r²SCAN gives GdMg3Hg4 intermetallic in Im-3m, cubic a heat of formation of -0.30 eV/atom.

HSE06+D3 gives As1 Ca2 I3 Mg1 in P3m1, trigonal a calculated minimum direct band gap of 2.57 eV, a mass per unit volume of 4.11 g/cm^3 and a formation energy with respect to competing phases of 99 meV per atom.

GGA-PBE predicts that the strontium bismuth scandium oxide Sr2BiScO6 in P2_1/c, monoclinic has a mass per unit volume of 6.14 g/cm^3, a formation energy with respect to competing phases of -46 meV per atom and an E_coh per atom of 5.28 eV/atom.

GGA-PBEsol gives rhodium aluminide (RhAl) in R-3m, rhombohedral an average volume per atom of 13.1 Å^3/atom.

In experiments on SrHfF6 (P21/c), the volume is 15.94 Å³/atom (293 K, diffraction). r²SCAN predicts that SrHfF6 in Cmme has an average volume per atom of 13.6 Å^3/atom.

r²SCAN+rVV10 gives I1 Na1 Tc2 Te2 in Imm2, orthorhombic a heat of formation of 0.15 eV/atom.

PET-OMAD-S (machine-learned potential) predicts that the calcium cadmium phosphide CaCd2P2 in P-3m1, trigonal (+2.4% biaxial strain in (0001), no Poisson relaxation) has an energy difference ΔE with respect to the unstrained lattice of 11.98 meV per atom and an average in-plane stress (σxx + σyy)/2 (tensile > 0) of 3.505 GPa.

GGA-PBEsol predicts that the tantalum hafnium nitride TaHf2N3 in P-6m2, hexagonal has a room-temperature resistivity of 34.5 uOhm cm.

r²SCAN predicts that RbAg3S2 in C2/m has a mass per unit volume of 5.64 g/cm^3, a formation energy with respect to competing phases of 9 meV per atom and an E_coh per atom of 3.04 eV/atom.

GGA-PBEsol predicts that the calcium palladium germanide CaPdGe3 in I4mm, tetragonal (wavelength: 633, thickness: 10) has a minimum ħω_p over polarizations of 4.20 eV, a reflectance R at λ = 633 nm of 52 %, a −ε1/ε2 at 633 nm of 0.00, a color coordinate L* of 78, an a* (+ red, − green) of 1 and a b* component in CIE L*a*b* color space of -7.

GGA-PBEsol gives Cl1 Li1 N1 Ta1 in P-6m2, hexagonal a heat of formation of -0.81 eV/atom.

r²SCAN gives the tungsten molybdenum oxide WMo2O6 in P-31m, trigonal a magnetic moment of 0.00 μB/atom.

r²SCAN gives the thorium hafnium oxide ThHfO4 in P2/c, monoclinic a magnetic moment of 0.00 μB/atom.

GGA-PBEsol gives MgIrAl2 intermetallic in Cmcm, orthorhombic a magnetic moment of 0.00 μB/atom.

GGA-PBEsol predicts that the zirconium tantalum nitride ZrTaN2 in P-6m2, hexagonal has a Debye temperature from elastic constants of 584.1 K.

r²SCAN+U predicts that the potassium lithium chromium fluoride K2LiCrF6 in Fm-3m, cubic has a calculated E_gap of 4.16 eV.